Compound	Symmetry	System	Functional	Remark	Result	experiment
Sr2SeO	P4/mmm, tetragonal	-	HSE06@PBE	-	theoretical VBM–CBM gap 3.42 eV	-
TiWC2	P-6m2	-	DFT (PBEsol)	-	ρ 10.25 g/cm3; nearest-neighbor distance averaged over all atoms 2.164 angstrom; lattice parameter a 2.938 angstrom; c-axis length 11.09 angstrom; ⟨d_NN⟩ (Ti site, 6-fold coordination) 2.200 angstrom	-
pyrite-type nickel diphosphide	-	temperature: 300, doping: 20	scattering in proportion to the density of states in r2SCAN with spin-orbit coupling	-	Seebeck coefficient at room temperature and an electron concentration of 10²⁰ cm⁻³ with a scattering rate proportional to the density of states 82 μV K⁻¹; Seebeck coefficient at room temperature and a hole concentration of 10²⁰ cm⁻³ (scattering rate proportional to the DOS) 83 μV K⁻¹	-
LiSbS2	C2/c, monoclinic	-	HSE06 hybrid DFT	-	theoretical VBM–CBM gap 0.89 eV	-
GeSe2	P-3m1	sheet, 4 layers	PBE+D3(BJ)	-	energy of cleavage 0.39 J m-2	-
half-Heusler PdTiGe	-	at 20 GPa	DFT (PBEsol)	-	wavenumber of the lowest-lying optical phonon at the Brillouin zone centre (negative if imaginary) 252.1 1/cm; orientation-averaged phonon thermal conductivity at room temperature 42.50 W m-1 K-1; isotropic average of the lattice thermal conductivity tensor at room temperature in the absence of isotopic disorder 45.46 W m-1 K-1	-
Si5As3H	P21/m	-	r2SCAN+rVV10	-	net magnetic moment μ 0.00 μB/atom	-
wurtzite ZnO	P63mc	-	DFT (PBEsol)	without LO-TO splitting	highest Γ-point phonon frequency 535 1/cm	highest zone-centre phonon 551.7 cm⁻¹ (single crystal, 10 K, inelastic neutron scattering)
Cu2Tl2Se3	I4/mmm, tetragonal	-	anisotropic Eliashberg theory in PBEsol	-	anisotropic Eliashberg T_c 1.2 K	-
Ga3Nb	I4/mmm, tetragonal	+1.5% biaxial strain in the (001) plane	DFT (PBE)	-	mean density of states in a window of roughly ±0.2 eV centred on E_F 0.172 states/eV per atom; Fermi-surface average of v_F 3.251 10⁵ m/s; elastic strain energy 6.787 meV atom⁻¹; average of the two in-plane principal stresses (tension taken as positive) 4.239 GPa	-
arsenopyrite-type RuSbTe	-	-	r2SCAN meta-GGA	-	ρ 8.70 g/cm3; cohesive energy (E_coh) 4.06 eV atom⁻¹	density 8.87 g/cm³ (arsenopyrite type, 298 K, X-ray density)
Y3Si5 on Si, doped to 3 × 10²⁰ cm⁻³	-	-	DFT (PBE)	-	separation work 2.64 J m-2	-